Calculations on TlReOCl4 (space group C2/m) with HSE yield a largest sphere-integrated Re moment magnitude of 0.77 μ_B and a largest sphere-integrated O moment magnitude of 0.21 μ_B.
With HSE, we obtain for CrSbF10 (space group P21/c, monoclinic) a largest sphere-integrated Cr moment magnitude of 0.82 μ_B.
Calculations on AgPd(SO4)2 (space group C2/m) with HSE yield a largest sphere-integrated Pd moment magnitude of 0.67 μ_B.
Calculations on MgV5O12 (space group P1, triclinic) with HSE yield a largest sphere-integrated V moment magnitude of 0.79 μ_B and a largest sphere-integrated O moment magnitude of 0.10 μ_B.
With HSE, we obtain for Cs3CoCl5 (space group I4/mcm, tetragonal) a largest sphere-integrated Co moment magnitude of 2.59 μ_B. When Cs3CoCl5 (I4/mcm) is measured, the ordered moment is 3.2 μB (tetragonal, for Co, neutron diffraction).
Calculations on MgMnO4 (space group C2221) with HSE yield a largest sphere-integrated Mn moment magnitude of 0.88 μ_B.
Calculations on Mg2Co3O8 (space group P-1, triclinic) with HSE yield a largest sphere-integrated Co moment magnitude of 0.93 μ_B and a largest sphere-integrated O moment magnitude of 0.19 μ_B.
Calculations on Sr5FeMo4O15 (space group P1, triclinic) with HSE yield a largest sphere-integrated Fe moment magnitude of 3.94 μ_B, a largest sphere-integrated Mo moment magnitude of 0.95 μ_B and a largest sphere-integrated O moment magnitude of 0.13 μ_B.
Calculations on MoF5 (space group Pbcm, orthorhombic) with HSE yield a largest sphere-integrated Mo moment magnitude of 0.48 μ_B.
Calculations on Sr2MnMoO6 (space group I4/m) with HSE yield a largest sphere-integrated Mn moment magnitude of 4.16 μ_B. Measurements on Sr2MnMoO6 (P21/c) find an ordered moment of 4.17 μB (for Mn, 1.8 K, neutron powder diffraction).
With HSE, we obtain for KNiP3O9 (space group R3, rhombohedral) a largest sphere-integrated Ni moment magnitude of 1.76 μ_B.
With HSE, we obtain for TiNbF6 (space group I4/mmm) a largest sphere-integrated Nb moment magnitude of 0.98 μ_B and a largest sphere-integrated Ti moment magnitude of 0.76 μ_B.
With HSE, we obtain for V3O2F5 (space group Immm, orthorhombic) a largest sphere-integrated V moment magnitude of 1.55 μ_B.
With HSE, we obtain for K2NaCo2F7 (space group C2, monoclinic) a largest sphere-integrated Co moment magnitude of 2.63 μ_B.
With HSE, we obtain for RbTlMnCl4 (space group P21/m) a largest sphere-integrated Mn moment magnitude of 4.29 μ_B.
Calculations on Re2OBr8 (space group P-1, triclinic) with HSE yield a largest sphere-integrated Re moment magnitude of 0.70 μ_B.
With HSE, we obtain for MgMnBr6 (space group P-31m, trigonal) a largest sphere-integrated Mn moment magnitude of 3.56 μ_B.
Calculations on CoFeV4O12 (space group P1, triclinic) with HSE yield a largest sphere-integrated Fe moment magnitude of 3.44 μ_B and a largest sphere-integrated Co moment magnitude of 2.61 μ_B.
With HSE, we obtain for TiV2O6 (space group C2/m, monoclinic) a largest sphere-integrated V moment magnitude of 0.72 μ_B.
Calculations on Ba2FeTiO6 (space group P3m1, trigonal) with HSE yield a largest sphere-integrated Fe moment magnitude of 3.96 μ_B and a largest sphere-integrated O moment magnitude of 0.20 μ_B.
Calculations on Tl2TaCl6 (space group C2/m, monoclinic) with HSE yield a largest sphere-integrated Ta moment magnitude of 0.54 μ_B.
With HSE, we obtain for Ba3ZrV2O9 (space group C2, monoclinic) a largest sphere-integrated V moment magnitude of 0.75 μ_B.
With HSE, we obtain for Sr2CrBr6 (space group P21/c, monoclinic) a largest sphere-integrated Cr moment magnitude of 3.55 μ_B.
With HSE, we obtain for KCoF4 (space group Cmcm, orthorhombic) a largest sphere-integrated Co moment magnitude of 3.15 μ_B and a largest sphere-integrated F moment magnitude of 0.15 μ_B.